{"compound": "TlTmCdCl6", "space_group": "P-31c", "method": "HSE06 hybrid DFT", "remark": "4f levels left out", "calculated band gap [eV]": 4.72}
{"compound": "ThAu2In", "space_group": "Fm-3m", "method": "r2SCAN+rVV10", "density [g/cm³]": 13.70, "energy above competing phases [meV/atom]": -53, "cohesive energy [eV/atom]": 4.85, "states at Fermi level [per eV per atom]": 0.47}
{"compound": "NbSe3 (niobium triselenide)", "space_group": "P21/m, No. 11", "method": "r2SCAN+rVV10", "nearest neighbours (Se–Se) [Å]": 2.53, "nearest neighbours (Nb–Se) [Å]": 2.62}
{"compound": "RbInMo2O8 (rubidium indium molybdate)", "space_group": "P-3m1, No. 164", "method": "r2SCAN meta-GGA", "r2SCAN gap without the coupling [eV]": 4.63}
{"compound": "BePbZn2S4", "space_group": "I-42m, No. 121", "method": "B3LYP+SOC", "lowest optical phonon at the zone centre (negative if imaginary) [cm⁻¹]": 70.52}
{"compound": "Rb2LiTiCl6", "space_group": "C2/m, No. 12", "method": "r2SCAN+U+rVV10 shifted to the HSE06 gap", "refractive index at long wavelengths": 1.74, "electronic permittivity": 3.04, "refractive index at 589 nm": 1.78, "birefringence at long wavelengths": 0.026, "birefringence at 589 nm": 0.031, "Abbe number": 30}
{"compound": "BeSe (beryllium selenide)", "space_group": "P-3m1, No. 164", "method": "r2SCAN+rVV10", "bulk modulus [GPa]": 36, "measured": "BeSe (zinc blende (B3), F-43m): bulk modulus = 92.2 GPa (powder, 300 K)"}
{"compound": "bixbyite In2O3", "space_group": "Ia-3", "system": "Ge on In's site next to Sn on In's site", "method": "HSE06 hybrid DFT", "binding energy (positive if they attract) (Fermi level at the host's own trapped hole's level) [eV]": -0.42, "binding energy (positive if they attract) (Fermi level at mid-gap) [eV]": -0.42, "binding energy (positive if they attract) (Fermi level at the conduction band's bottom) [eV]": -0.42, "binding energy (positive if they attract) (between neutral defects) [eV]": -0.42}
{"compound": "Ru host with Co solute at T = 700 K", "method": "r2SCAN meta-GGA", "free energy of segregation to grain boundaries [eV]": -0.303, "segregation energy at the deepest site [eV]": -0.580, "volume added per dissolved atom [Å³]": -2.318}
{"compound": "ThSi2-type barium digermanide", "method": "r2SCAN meta-GGA", "density [g/cm³]": 5.54, "energy above competing phases [meV/atom]": 49, "cohesive energy [eV/atom]": 3.84, "states at Fermi level [per eV per atom]": 0.37, "measured": "density = 5.6 g/cm³ (alpha-ThSi2 type, high-pressure phase, measured density)"}
{"compound": "Sr4CrMoO8", "space_group": "C2/m, No. 12", "system": "at 600 K", "method": "r2SCAN+U", "lattice thermal conductivity within one 100 nm grain (a) [W/(m K)]": 2.6, "lattice thermal conductivity within one 100 nm grain (b) [W/(m K)]": 2.1, "lattice thermal conductivity within one 100 nm grain (c) [W/(m K)]": 2.6}
{"compound": "ordered Cs0.5Li0.5F", "space_group": "C2/c, No. 15", "system": "valence-band holes", "method": "r2SCAN with spin–orbit coupling", "remark": "The holes are so heavy that they may hop rather than move in bands, which the calculation assumes", "Seebeck coefficient at 300 K (doping 1e+18 per cm³) [μV/K]": 814, "Seebeck coefficient at 300 K (doping 1e+19 per cm³) [μV/K]": 615, "Seebeck coefficient at 300 K (doping 1e+20 per cm³) [μV/K]": 418, "Seebeck coefficient at 300 K (doping 1e+21 per cm³) [μV/K]": 223}